First-principles data

We ran r²SCAN+rVV10 on Sm(OH)3 (P63/m) and found that its atomic volume is 9.0 Å³/atom.
When Cl on O's site in ZnSc2O4 (Fd-3m) is calculated with r²SCAN with HSE06 band edges (remark: further charges may be stable), the (+/0) level relative to the valence band maximum is 4.85 eV and the (+/0) level's depth below the conduction band minimum is 0.03 eV.
When monoclinic Ca2AuSn2 (C2/m) is calculated with DFT (r2SCAN), the second-order elastic constant C46 is 3.4 GPa.
We ran MS-B86bl on rhombohedral Mg4RhPd2Au (R-3m) (remark: doubtful: it includes the strain energy of another functional's geometry) and found that its heat of formation is -0.63 eV per atom.
When O vacancy in Pb2(SO4)F2 (C2/c) (site 8f at -0.01 0.26 0.61) is calculated with hybrid DFT (HSE06) (remark: further charges may be stable), the (2+/0) level relative to the valence band maximum is 1.62 eV and the (2+/0) level's depth below the conduction band minimum is 3.43 eV.
We ran DFT (r2SCAN) on orthorhombic Y2Fe3 (Cmce) and found that its second-order elastic constant C11 is 115 GPa, its second-order elastic constant C12 is 59.2 GPa, its second-order elastic constant C13 is 60.9 GPa, its second-order elastic constant C22 is 109 GPa, its second-order elastic constant C23 is 45.7 GPa and its second-order elastic constant C33 is 117 GPa.
When monoclinic YCuTeS (P2_1/c) is calculated with DFT (r2SCAN), the convex hull distance ΔE_hull is 35 meV per atom, the crystal binding energy relative to isolated atoms is 4.66 eV per atom, the density is 5.96 g/cc and the spin-orbit-corrected formation energy per atom is -1.345 eV per atom.
We ran DFT (r2SCAN) on CaScOsO6 (P-31c) and found that its maximum ρλ over the transport axes is 168 ×10⁻¹⁶ Ω m² and its spin polarization of the current is 100 %.
We ran DFT (r2SCAN) on CsRhCdH6 (P312) and found that its effective mass of holes in the a–b plane is 0.80 m_0 and its hole eff. mass (c direction) is 2.9 m_0.
We ran DFT (LDA) on tetragonal NiCu3 (I4/mmm) and found that its computed band gap E_g is 0.00 eV. Measurements on Cu0.75Ni0.25 (alloy, Fm-3m) find a band gap of 0 eV (metallic, no gap).
We ran r²SCAN+rVV10 on cubic K2Se(110) covered by cubic TiN(100) (remark: this method failed a lab check: work of separation) and found that its interface separation energy is 0.439 J/m^2.
We ran LAK on BeAl6O10 (P21/c) and found that its heat of formation is -3.24 eV per atom. When BeAl6O10 (phase not stated) is measured, the formation enthalpy is -1344.9 kcal/mol (298 K).
We ran hybrid DFT (HSE06) on orthorhombic SrCuO2 (+3.6% shear strain between [010] and [001]) and found that its computed band gap E_g is 0.00 eV. In experiments on SrCuO2 (Cmcm), the optical gap is 1.42 eV (roughly, for light polarised along the Cu–O chains, at 300 K, by optical absorption and photoreflectance, on a single crystal).
When tetragonal K2ScF5 (P4/mmm) is calculated with DFT (PBEsol), the elastic stiffness constant C11 is 35.45 GPa, the elastic stiffness constant C12 is 4.00 GPa, the elastic stiffness constant C13 is 7.26 GPa, the elastic stiffness constant C33 is 123.2 GPa and the elastic stiffness constant C44 is -1.87 GPa.
When antiperovskite Sc3InN is calculated with r²SCAN with the coupling to phonons, the electronic heat capacity coefficient calculated with r2SCAN, after any correction for spin-orbit interaction is 6.52 mJ/(mol K²).
We ran DFT (r2SCAN) on Mg4Pd2CuAg (R-3m) and found that its principal EFG component V_zz at the Pd site is -0.08 ×10²¹ V/m², its EFG asymmetry parameter η at the Pd site is 0.00, its Pd quadrupolar coupling constant C_Q (absolute value) is 1.32 MHz, its highest-frequency Pd NQR line is 0.397 MHz, its principal EFG component V_zz at the Cu site is 0.07 ×10²¹ V/m² and its EFG asymmetry parameter η at the Cu site is 0.00.
We ran DFT (PBEsol) on tetragonal LaSc2O4I (P4/mmm) and found that its lowest zone-center optical phonon frequency (negative if imaginary) is -45.12 cm-1.
When rhombohedral CsReCl6 (R-3) is calculated with r²SCAN+rVV10, the magnitude of m_s(Re) with SOC is 1.20 Bohr magnetons and the spin contribution to the total magnetic moment with SOC is 1.94 μB per formula unit.
We ran M06-2X on AlBNP (P3m1) (at 10 GPa) and found that its computed band gap E_g is 4.14 eV.
We ran DFT (r2SCAN) on orthorhombic Sc3NiGe2 (Pnma) and found that its density is 5.05 g/cc, its ΔE vs. competing phases is 18 meV per atom, its crystal binding energy relative to isolated atoms is 4.93 eV per atom and its N(E_F) is 0.51 per eV per atom.
We ran DFT (r2SCAN) on tetragonal Dy5B2C5 (P4/ncc) and found that its ħω_p is 2.02 eV, its √⟨v_F²⟩ is 2.82 ×10⁵ m/s, its λ × ρ_0 is 36.9 ×10⁻¹⁶ Ω m², its lowest Drude plasma frequency is 1.31 eV, its plasma frequency along the direction where it is highest is 2.29 eV and its ρλ product along the best axis is 29.4 ×10⁻¹⁶ Ω m².
When Ti2AlC MAX phase (P6_3/mmc) is calculated with DFT (LDA), the density of states within about 0.2 eV of the Fermi energy is 0.347 states/eV per atom.
When monoclinic Tl3ScPu2S6 (C2/m) is calculated with r²SCAN+rVV10, the magnitude of m_s(Pu) with SOC is 4.51 Bohr magnetons.
When monoclinic Ca2ZnBiAs (P2_1/m) (at 300 K) is calculated with r²SCAN+rVV10, the median group velocity of heat-carrying phonons along the direction of highest thermal conductivity is 1.6 km s⁻¹ and the median heat-carrier lifetime in the most thermally conductive direction is 12 ps.
We ran DFT (r2SCAN) on monoclinic Pt7Cu5 (C2/m) and found that its minimum nearest-neighbour distance is 2.650 Å.
When Li2MgTeSe4 (Imma) is calculated with DFT (r2SCAN), the r2SCAN gap without SOC is 0.52 eV.
We ran r²SCAN+rVV10 on tetragonal Ba4SnSb4 (P4_2/nmc) and found that its bulk modulus B is 33 GPa.
We ran DFT (PBEsol) on tetragonal K2SrMgP2 (P-4m2) and found that its lowest zone-center optical phonon frequency (negative if imaginary) is 61.77 cm-1, its mean high-frequency relative permittivity is 6.197 and its isotropically averaged refractive index n(λ → ∞) is 2.489.
When HfTeSe (C2/m) (-0.75% biaxial strain in the (100) plane) is calculated with MS-PBEl, the density of states within about 0.2 eV of the Fermi energy is 0.110 states/eV per atom.
When orthorhombic Sc7Ga2Te2 (Imm2) is calculated with DFT (PBEsol), the density is 4.87 g/cc, the ΔE vs. competing phases is 22 meV per atom and the N(E_F) is 0.92 per eV per atom.
When tetragonal LaAgAuSi2 (I-4m2) is calculated with DFT (r2SCAN), the computed band gap E_g is 0.00 eV.
When O vacancy in Bi2MgO5 (Pbca) (site 8c at 0.03 0.68 0.69) is calculated with DD-RSH-CAM (remark: further charges may be stable), the (2+/+) level relative to the valence band maximum is 1.39 eV, the (2+/+) level's depth below the conduction band minimum is 1.00 eV, the (+/0) level relative to the valence band maximum is 1.48 eV and the (+/0) level's depth below the conduction band minimum is 0.91 eV.